First-principles data

Within PBEsol, ScInAlN3 (P3m1) is found to have a static k value of 34.
In the lab, unstrained Mg2Si (Fm-3m) shows a smallest direct gap of 2.17 eV (roughly, at 77 K, by reflectivity). Within HSE06, magnesium silicide (Fm-3m) (biaxial ε∥ = -0.5%, (110) plane) is found to have a calculated direct band gap of 2.614 eV.
As measured, ZnS (P63mc) has a shear modulus of 33.3 GPa (single crystal), a Young's modulus of 87.3 GPa (single crystal), a C11 of 122 GPa (single crystal, ultrasonic), a C12 of 66.3 GPa, a C13 of 50.9 GPa and a C33 of 140 GPa (single crystal, ultrasonic). wurtzite ZnS (P63mc) was studied in PET-OMAD-S (machine-learned potential), where its GH equals 35.03 GPa, its Young's modulus (Voigt–Reuss–Hill average) equals 91.01 GPa, its c11 equals 125.5 GPa, its c12 equals 56.34 GPa, its c13 equals 42.44 GPa and its c33 equals 145.3 GPa.
RaPdP (P21/c) was studied in PBEsol, where its total magnetic moment per atom equals 0.0 μB/atom.
Hf9Pd10 (P4/mmm) was studied in r2SCAN, where its D_calc equals 12.40 g/cm^3, its atomization energy per atom equals 5.66 eV atom⁻¹ and its N(EF) equals 0.58 per eV per atom.
Within r2SCAN, MgRh2Al (P4/mmm) is found to have a cell volume per atom of 14 Å^3/atom.
Within MACE-MPA-0+D3(BJ) (machine-learned potential), an atomically thin sheet of gallium germanium telluride (R-3m) (2 layers thick) is found to have an energy of cleavage of 0.3 J m-2.
hcp tin was studied in r2SCAN, where its N(E) within ~0.2 eV of EF equals 0.487 states/eV per atom.
As measured, LiClO3 (phase not stated) has a density of 2.631 g/cm³ (293 K). Within r2SCAN+rVV10, LiClO3 (C2/m) is found to have a D_calc of 2.16 g/cm^3, a decomposition energy ΔEd (compound minus competing phases) of 117 meV/atom and an atomization energy per atom of 3.07 eV atom⁻¹.
Within r2SCAN, TiGeSi (Fdd2) is found to have a D_calc of 5.53 g/cm^3, a decomposition energy ΔEd (compound minus competing phases) of 97 meV/atom, an atomization energy per atom of 4.84 eV atom⁻¹ and a N(EF) of 0.35 per eV per atom.
Experimentally, GaP (F-43m) has a Poisson's ratio of 0.31 (single crystal), a longitudinal speed of sound of 6.32 km/s (298 K), a transverse speed of sound of 3.75 km/s and a Debye temperature of 460 K (zincblende, 0 K). Within PBEsol, zinc-blende GaP (F-43m) is found to have a Hill-averaged Poisson ratio of 0.242, a vL (polycrystal) of 6.128 km s⁻¹, a polycrystalline transverse sound velocity of 3.573 km s⁻¹ and an elastic Debye temperature θD of 434.1 K.
BaSrO2 (R-3m) was studied in HSE06, where its calculated smallest direct gap equals 4.27 eV, its D_calc equals 5.70 g/cm^3 and its decomposition energy ΔEd (compound minus competing phases) equals 19 meV/atom.
Within HSE06, natisite-type lithium titanium silicate is found to have a calculated bandgap energy of 5.2 eV.
GaB2P3 (I-4m2) was studied in HSE06@PBE, where its calculated bandgap energy equals 1.2 eV.
TmPdZn (P-62m) was studied in PBE, where its D_calc equals 9.79 g/cm^3, its decomposition energy ΔEd (compound minus competing phases) equals 8 meV/atom and its N(EF) equals 0.71 per eV per atom.
L12 TaCo3 (Pm-3m) was studied in PBEsol, where its N(E) within ~0.2 eV of EF equals 0.968 states/eV per atom, its average band velocity magnitude at EF equals 2.576 10⁵ m/s, its GH equals 152.4 GPa, its Young's modulus (Voigt–Reuss–Hill average) equals 385.7 GPa, its c11 equals 420.0 GPa and its c12 equals 200.8 GPa.